Computed values

| crystal | space group | lab value | method | remark | B/G ratio | longitudinal sound velocity [km s⁻¹] | transverse sound velocity [km s⁻¹] | average sound speed v_avg [km s⁻¹] | Debye temperature [K] | κL,min [W/(m K)] |
|---|---|---|---|---|---|---|---|---|---|---|
| La2Y3 | R-3m | - | r2SCAN | metallic, and in good metals electrons carry most of the heat | 1.44 | 3.43 | 2.06 | 2.28 | 208 | 0.39 |
| BaMoF₆ | P1̄, no. 2 | - | r2SCAN+U | - | 1.69 | 3.94 | 2.26 | 2.52 | 307 | 0.79 |
| AmS₂Cl₂ | C2/m, no. 12 | - | r2SCAN+rVV10 | - | 2.52 | 2.35 | 1.20 | 1.34 | 134 | 0.30 |
| Zr12TiIn3 | P4/mmm | - | r2SCAN | metallic, and in good metals electrons carry most of the heat | 2.00 | 4.87 | 2.67 | 2.98 | 315 | 0.72 |
| Fe₄Ni₇Rh | P1̄, no. 2 | - | r2SCAN | metallic, and in good metals electrons carry most of the heat | 2.36 | 5.89 | 3.07 | 3.43 | 455 | 1.3 |
| Ta₄Nb₄Mo | I4/mmm, no. 139 | - | r2SCAN | metallic, and in good metals electrons carry most of the heat | 3.97 | 4.61 | 2.00 | 2.26 | 258 | 0.71 |
| Hf6GeBi2 | P-62m | - | r2SCAN | metallic, and in good metals electrons carry most of the heat | 2.25 | 3.80 | 2.01 | 2.24 | 239 | 0.56 |
| Nb2PtSe2S4 | C2/m | - | r2SCAN+rVV10 | metallic, and in good metals electrons carry most of the heat | 1.88 | 3.66 | 2.04 | 2.28 | 248 | 0.58 |
| CaTi₄N₆ | Cmcm, no. 63 | - | r2SCAN | - | 1.57 | 9.40 | 5.51 | 6.11 | 828 | 2.4 |
| LaRh₂Ga₂ | I4/mmm, no. 139 | LaRh2Ga2 (P4/nmm): Debye temperature = 220 K (polycrystal, calorimetric, relaxation calorimetry) | r2SCAN | metallic, and in good metals electrons carry most of the heat | 2.34 | 4.48 | 2.34 | 2.62 | 293 | 0.72 |
| Pd₆SnTeS | I4mm, no. 107 | - | r2SCAN | metallic, and in good metals electrons carry most of the heat | 3.61 | 4.08 | 1.84 | 2.07 | 237 | 0.64 |
| scheelite-type NaLaMo₂O₈ | I4̄, no. 82 | - | r2SCAN | - | 2.22 | 4.86 | 2.58 | 2.88 | 358 | 0.97 |
| Hg₂Ge₂AsP₃ | C2, no. 5 | - | r2SCAN | - | 1.87 | 4.34 | 2.42 | 2.70 | 282 | 0.63 |
| HfPtGe | Pnma | - | r2SCAN | metallic, and in good metals electrons carry most of the heat | 2.18 | 4.56 | 2.43 | 2.72 | 316 | 0.80 |
| Sc₄Al₃Si | Pmm2, no. 25 | - | r2SCAN | metallic, and in good metals electrons carry most of the heat | 1.93 | 6.79 | 3.76 | 4.19 | 456 | 1.1 |
| I | Immm, no. 71 | I2 (Cmce): Debye temperature = 105 K (calorimetric, fit at T near theta/2) | r2SCAN+rVV10 | metallic, and in good metals electrons carry most of the heat | 1.76 | 2.66 | 1.51 | 1.68 | 146 | 0.27 |